Within PBEsol, CaAl2Si2-type BaCd2As2 (space group P-3m1) is found to have a single-crystal elastic constant C33 of 85.32 GPa, a single-crystal elastic constant C44 of 24.11 GPa, a Voigt-Reuss-Hill Poisson ratio ν<sub>VRH</sub> of 0.266, a longitudinal wave speed c<sub>L</sub> in a polycrystal of 3.752 km/s, a S-wave velocity of the polycrystalline material of 2.120 km/s and a θ<sub>D</sub> from the mean sound velocity of 234.8 K.
Within PBEsol, NbHf<sub>3</sub>B<sub>8</sub> (space group P6/mmm) is found to have a single-crystal elastic constant C33 of 452.5 GPa, a single-crystal elastic constant C44 of 269.7 GPa, a Γ-point frequency of the computational cell's topmost phonon branch of 815.0 cm⁻¹, a ΔE<sub>mix</sub> vs. P6/mmm HfB<sub>2</sub> and P6/mmm NbB<sub>2</sub> of -0.260 meV per atom, a Voigt-Reuss-Hill Poisson ratio ν<sub>VRH</sub> of 0.158 and a longitudinal wave speed c<sub>L</sub> in a polycrystal of 7.602 km/s.
calcite LuBO3 (space group R-3c) was studied in PBEsol, where its single-crystal elastic constant C33 equals 171.7 GPa, its single-crystal elastic constant C44 equals 69.28 GPa, its Voigt-Reuss-Hill Poisson ratio ν<sub>VRH</sub> equals 0.314, its longitudinal wave speed c<sub>L</sub> in a polycrystal equals 5.939 km/s, its S-wave velocity of the polycrystalline material equals 3.093 km/s and its θ<sub>D</sub> from the mean sound velocity equals 460.0 K.
Within PBEsol, NaHF<sub>2</sub> (sodium bifluoride) (space group R-3m) is found to have a single-crystal elastic constant C33 of 98.81 GPa, a single-crystal elastic constant C44 of 5.85 GPa, a Voigt-Reuss-Hill Poisson ratio ν<sub>VRH</sub> of 0.361, a longitudinal wave speed c<sub>L</sub> in a polycrystal of 4.768 km/s, a S-wave velocity of the polycrystalline material of 2.226 km/s and a θ<sub>D</sub> from the mean sound velocity of 326.7 K.
Within PBE+D3(BJ), 2H-tin disulfide (+1% (0001) biaxial strain) is found to have a single-crystal elastic constant C33 of 28.81 GPa, a single-crystal elastic constant C44 of 11.91 GPa, a strain energy E<sub>s</sub> of 1.824 meV per atom, a mean in-plane stress σ<sub>∥</sub> (positive = tensile) of 1.435 GPa and a Voigt-Reuss-Hill Poisson ratio ν<sub>VRH</sub> of 0.227. As measured, unstrained SnS2 (2H (also labelled 1T), trigonal berndtite, P-3m1) has a C33 of 39 GPa (single crystal, 295 K, rho*v_L^2 from time-domain Brillouin scattering velocity).
Within PBEsol, MgZnSSe (space group R3m) is found to have a single-crystal elastic constant C33 of 111.2 GPa, a single-crystal elastic constant C44 of 17.47 GPa, a Voigt-Reuss-Hill Poisson ratio ν<sub>VRH</sub> of 0.337, a longitudinal wave speed c<sub>L</sub> in a polycrystal of 4.894 km/s, a S-wave velocity of the polycrystalline material of 2.426 km/s and a θ<sub>D</sub> from the mean sound velocity of 287.6 K.
BaTiF<sub>6</sub> (barium hexafluorotitanate) (space group R-3m) (fixed BaGeF<sub>6</sub> cell) was studied in r2SCAN, where its single-crystal elastic constant C33 equals 153.1 GPa, its single-crystal elastic constant C44 equals 20.10 GPa, its Voigt-Reuss-Hill Poisson ratio ν<sub>VRH</sub> equals 0.310, its longitudinal wave speed c<sub>L</sub> in a polycrystal equals 5.090 km/s, its S-wave velocity of the polycrystalline material equals 2.669 km/s and its θ<sub>D</sub> from the mean sound velocity equals 370.8 K.
LaNaAsI (space group P4/mmm) was studied in r2SCAN, where its single-crystal elastic constant C33 equals 71.92 GPa, its Voigt-Reuss-Hill Poisson ratio ν<sub>VRH</sub> equals 0.252, its longitudinal wave speed c<sub>L</sub> in a polycrystal equals 4.022 km/s, its S-wave velocity of the polycrystalline material equals 2.315 km/s and its θ<sub>D</sub> from the mean sound velocity equals 242.6 K.